r2SCAN+rVV10 predicts that AgHg₂AlTe₄ in I4̄2m (calculated at 300 K) has a median free path ℓ of the phonons that carry heat of 15 nm, a median heat-carrier speed of 1.4 km s⁻¹ and a median phonon lifetime (heat-carrying modes) of 12 ps.
r2SCAN meta-GGA predicts that LiBaScS₃ in Cmcm has an effective electron mass in the a direction of 0.35 m₀, an effective electron mass in the b direction of 0.80 m₀ and a me*[001] of 1.0 m₀.
rVV10 gives a two-dimensional structure of VSe₂ in Cmce (1-layer-thick film) a max. atomic spin moment ms of 0.989 μ_B.
r2SCAN meta-GGA predicts that Ta₂Nb₅Au in I4/mmm has a ħω_p of 5.40 eV, an rms band velocity at the Fermi level of 4.96 ×10⁵ m/s, a λ × ρ0 of 9.06 ×10⁻¹⁶ Ω m², a ħω_p,min of 5.22 eV, a maximum plasma frequency of 5.48 eV and a ρλ along the most favorable axis of 8.73 ×10⁻¹⁶ Ω m².
r2SCAN+rVV10 gives C₃H₆N₄O in P2₁/c an E_above_hull of 299 meV atom⁻¹, an atomization energy per atom of 4.34 eV per atom and a density ρ of 1.55 g/cc.
r2SCAN+rVV10 gives PbLaS in Pmmn an average volume per atom of 28 Å³/atom.
HSE06 hybrid DFT predicts that a neutral Co vacancy (site 3 of 6) in Ta2NbMoCo12 in C2 (32-atom cell) has a density of states within about 0.4 eV of the Fermi energy of 0.473 states/eV per atom.
In the lab, undoped CdSnAs2 (I-42d) shows a band gap of 0.27 eV (300 K, reflectance spectra). HSE06 hybrid DFT gives the Gd_Cd defect in chalcopyrite CdSnAs₂ (1 in every 8 substituted) a calculated largest energy gap near the Fermi level of 0.381 eV and a calculated electronic gap between occupied and empty levels of 0.000 eV.
r2SCAN + SOC gives electron transport in RbLiZn₂O₃ in P4₂/mnm a thermopower S with 1e+18 carriers/cm³ at 900 K of -501 μV K⁻¹, a thermopower S with 1e+19 carriers/cm³ at 900 K of -305 μV K⁻¹ and a thermopower S with 1e+20 carriers/cm³ at 900 K of -132 μV K⁻¹.
r2SCAN meta-GGA gives Pd4Pt in I4/m a Curie temperature of 460 K, a magnetic ordering temperature in the mean-field approximation of 561 K, a Curie–Weiss θ of 560 K and a spin-wave bandwidth of 993 meV.
r2SCAN+DMFT at 600 K gives RuWO₄ in P2₁ (double counting: following, bands: r2scan, kelvin: 600) a relative DMFT spectral weight of the magnetic ions at the poorer gap edge (taken as 0 for no gap or a gap set by a wide band) of 0.00 %.
In experiments on SrF2 (Fm-3m), the formation enthalpy is -1216.3 kJ/mol (298 K). vdW-DF-cx gives cubic SrF₂ an enthalpy of formation of -4.0 eV per atom.
HSE06 + SOC gives As₂Se₃ in P1̄ a thermoelectric power of the undoped crystal at 900 K of -149 μV K⁻¹.
HSE06 hybrid DFT gives La4N2S3 in C2/c an average S-site bond length (first coordination sphere) of 3.341 Å.
r2SCAN meta-GGA gives BeGaAlO₄ in Imma a bulk elastic modulus of 217 GPa.
r2SCAN+rVV10 gives the (211) surface of InSn₂Sb in I4̄2d a surface energy per unit area of 0.6 J m-2.
r2SCAN + SOC gives electron transport in Al₂S₃ in R3̄c a thermopower S with 1e+18 carriers/cm³ at 600 K of -551 μV K⁻¹, a thermopower S with 1e+19 carriers/cm³ at 600 K of -354 μV K⁻¹, a thermopower S with 1e+20 carriers/cm³ at 600 K of -169 μV K⁻¹ and a thermopower S with 1e+21 carriers/cm³ at 600 K of -68 μV K⁻¹.
In experiments on N2 (Pa-3), the optical gap is 8.5 eV (film, 6 K, VUV absorption). HSE06+D3 gives N in P6₃/mmc (under biaxial strain of +2% in the (0001) plane, other dimensions fixed) a calculated direct gap Eg,dir of 9.411 eV.
In the lab, Ta on Ge shows a Schottky barrier for electrons of 0.552 eV (n-type, sputtered, no nitrogen). r2SCAN with HSE06 band edges predicts that the interface between Ta and Ge(110) has a φBn of 0.694 eV and a φBp of -0.0417 eV.
r2SCAN meta-GGA predicts that TiRh₂Be in Fm3̄m has a density ρ of 8.58 g/cc, an atomization energy per atom of 5.71 eV per atom and an electronic density of states at the Fermi level N(EF) of 0.082 per eV per atom.
r2SCAN meta-GGA gives Mg2RuRh in I4/mmm an enthalpy of formation of -0.1 eV per atom.
r2SCAN+D3(BJ) gives GaSeF in C2/m (remark: doubtful) a lowest zone-center optical phonon frequency (negative if imaginary) of 35.57 cm^-1.
HSE06+D3(BJ) predicts that Hf₄TiS₅Se₅ in P3m1 (-1% (0001) biaxial strain) (remark: doubtful: the run may have ended in a false, metastable or unconverged electronic or spin state) has a calculated direct gap Eg,dir of 0.802 eV.
r2SCAN+rVV10 predicts that CsCuSe₄ in P2₁2₁2₁ has a modulus of rigidity (G) of 12 GPa and a tensile modulus of 30 GPa.